First-principles data

A Ca<sub>Mg</sub> center (site 1 of 3) in orthorhombic Mg<sub>5</sub>Zn<sub>2</sub>O<sub>7</sub> (Immm, #71) (x_Ca = 10%) was studied in DD-PBE0, where its computed widest band gap in the vicinity of the Fermi level equals 5.811 eV and its computed energy separation between the highest filled and lowest empty states equals 5.811 eV.

monoclinic InNbO<sub>4</sub> (P2/c, #13) was studied in r2SCAN+D3(BJ)-ATM, where its computed widest band gap in the vicinity of the Fermi level equals 3.792 eV and its computed energy separation between the highest filled and lowest empty states equals 3.792 eV.

Experiment gives undoped MgSiP2 (chalcopyrite, I-42d) a band gap of 2.34 eV (UV-vis-NIR transmittance). Within evGW0@r2SCAN, a Ti<sub>Si</sub> center in chalcopyrite MgSiP<sub>2</sub> (I-42d, #122) (site fraction 1/8) is found to have a computed widest band gap in the vicinity of the Fermi level of 2.140 eV and a computed energy separation between the highest filled and lowest empty states of 2.140 eV.

Mg3CdZn2Se6 (Cm) was studied in HSE06 hybrid DFT, where its computed widest band gap in the vicinity of the Fermi level equals 2.542 eV and its computed energy separation between the highest filled and lowest empty states equals 2.542 eV.

Experimentally, undoped CuAlS2 (chalcopyrite, I-42d) has a band gap of 3.49 eV (300 K, direct, electroreflectance). Within SOGGA, a Hg<sub>Cu</sub> center in chalcopyrite CuAlS<sub>2</sub> (x_Hg = 10%) is found to have a computed widest band gap in the vicinity of the Fermi level of 1.072 eV and a computed energy separation between the highest filled and lowest empty states of 0.000 eV.

Within HSE06 hybrid DFT, a Vac<sub>V</sub> (q = 0) center in rhombohedral AgVF<sub>6</sub> (R-3, #148) (32 atoms/cell) is found to have a computed widest band gap in the vicinity of the Fermi level of 0.661 eV, a computed energy separation between the highest filled and lowest empty states of 0.000 eV, a total spin magnetic moment of the cell of 1 μ_B and a maximum local spin moment of 0.154 μ_B.

Within HSE06 hybrid DFT, Cd2Hg2SSe3 (R3m) is found to have a computed widest band gap in the vicinity of the Fermi level of 0.488 eV and a computed energy separation between the highest filled and lowest empty states of 0.488 eV.

Within HISS, V3O7 (Pmmn) (remark: doubtful) is found to have a computed widest band gap in the vicinity of the Fermi level of 2.525 eV.

triclinic Al<sub>6</sub>PAsSb<sub>4</sub> (P1, #1) was studied in DD-r2SCANH, where its computed widest band gap in the vicinity of the Fermi level equals 1.625 eV and its computed energy separation between the highest filled and lowest empty states equals 1.625 eV.

A Zn<sub>Tl</sub> center in rhombohedral NaSr<sub>2</sub>TlCl<sub>6</sub> (R3, #146) (site fraction 1/4) was studied in r2SCAN+rVV10, where its computed widest band gap in the vicinity of the Fermi level equals 2.265 eV and its computed energy separation between the highest filled and lowest empty states equals 1.177 eV.

A S<sub>I</sub> center (next to 3 K, 2 Na and 1 Tl) in monoclinic K<sub>2</sub>NaTlI<sub>4</sub> (P2/m, #10) (site fraction 1/16) was studied in r2SCAN meta-GGA, where its computed widest band gap in the vicinity of the Fermi level equals 2.884 eV and its computed energy separation between the highest filled and lowest empty states equals 0.636 eV.

Within HSEsol, a Te<sub>Se</sub> (q = 0) center (site 2 of 3) in monoclinic ordered Y<sub>2</sub>Se<sub>2.5</sub>Te<sub>0.5</sub> (C2/m, #12) (30 atoms/cell) is found to have a computed widest band gap in the vicinity of the Fermi level of 0.739 eV and a computed energy separation between the highest filled and lowest empty states of 0.739 eV.